K2CN2 (C2/m)
functional: MS0
formation energy: -0.52 eV per atom

CsCl-type AlFe, (111)-plane biaxial strain: +1.6%, cell clamped out of plane
functional: r²SCAN
remark: doubtful: the cell's symmetry or starting geometry may have kept it from a lower structure
density of states within about 0.2 eV of the Fermi level: 0.807 states/eV per atom
mean Fermi velocity: 4.073 10⁵ m/s
spin polarisation near the Fermi level: -64.76 %
largest spin moment on one atom: 2.326 μB
energy relative to the unstrained cell: -16.62 meV/atom
mean in-plane stress, positive in tension: -1.795 GPa
experimental value: unstrained AlFe (Pm-3m): ordered moment 0 μB (for Fe)